Computed values

1. monoclinic Ca₃B₂O₄F₄ (C2, no. 5): HSE06 theoretical Eg 7.28 eV
2. monoclinic AlB₃N₄ (Cm, no. 8): PBEsol V/N 7.0 Å^3/atom
3. cristobalite-like boron phosphate, +2% biaxial strain in the (100) plane: PBEsol V/N 11.1 Å^3/atom; vs measured: unstrained BPO4 (I-4): volume = 10.38 Å³/atom (diffraction)
4. hexagonal CaCu₂Au₃ (P6/mmm, no. 191): r²SCAN total magnetic moment per atom 0.00 μB per atom
5. orthorhombic ScTeCl (Pmmn, no. 59): r2SCAN, averaged at 300 K ⟨mh*⟩ 0.36 m0
6. cubic perovskite sodium tantalum oxide, temperature: 300: PET-OMAD, anharmonic (SCPH), at 300 K, on a structure that the potential relaxed and DFT didn't V(300 K) from SCPH with an ML potential 12.24 Å^3/atom; vs measured: volume = 12.15 Å³/atom (diffraction)
7. full-Heusler Rh₂MnSb (Fm3̄m, no. 225): r²SCAN maximum local magnetic moment 4.08 μB, magnetic polarization J 1.04 T, magnitude of the spin polarization at the Fermi level 26 %
8. cubic ordered CsMg₀.₅Cd₀.₅H₃ (Fm3̄m, no. 225): PBE0 formation energy per atom -0.12 eV per atom
9. cubic FeRh₂Zn (Fm3̄m, no. 225), double counting: fixed, kelvin: 600: PBEsol+DMFT at 600 K with a fixed double counting smaller of the magnetic-ion shares of the valence and conduction band edge states in DMFT, taken as 0 when no gap exists or a wide band sets it 0.0 %
10. hexagonal UHgP (P6₃/mmc, no. 194): PBE maximum local magnetic moment 2.44 μB, magnetic polarization J 0.52 T, magnitude of the spin polarization at the Fermi level 67 %, lowest energy among non-FM spin configurations, referenced to FM 7 meV per magnetic atom
11. delta-titanium dihydride (Fm3̄m, no. 225), at 4.5 GPa: PBE V/N 7.0 Å^3/atom; vs measured: TiH2 (Fm-3m) at ambient pressure: volume = 7.42 Å³/atom (diffraction)
12. trigonal Tl₂BeF₄ (thallium fluoroberyllate) (P3, no. 143): G0W0 with spin-orbit coupling theoretical Eg 5.21 eV
13. CuAu-ordered copper gallium disulfide: r2SCAN+rVV10 crystallographic density Dx 4.47 g/cm³, formation energy with respect to competing phases 10 meV/atom, crystal binding energy relative to isolated atoms 4.03 eV per atom; vs measured: CuGaS2 (I-42d): density = 4.45 g/cm³ (single crystal)
14. rhombohedral ordered In₀.₂Ga₀.₈P₀.₄Sb₀.₆ (R3m, no. 160), +1.5% biaxial strain in the (0001) plane: PET-OMat-S (machine-learned potential) E(ε) − E(0) 4.410 meV/atom, mean in-plane stress σ∥ (positive = tensile) 1.650 GPa
15. trigonal SrAlSbTe (P3m1, no. 156): r²SCAN total magnetic moment per atom 0.00 μB per atom
16. zincblende silicon carbide: PBEsol (remark: without LO-TO splitting) highest Γ-point phonon frequency 789 cm^-1; vs measured: highest zone-centre phonon = 797.5 cm⁻¹ (3C (zinc blende), 292 K, FTIR reflectance)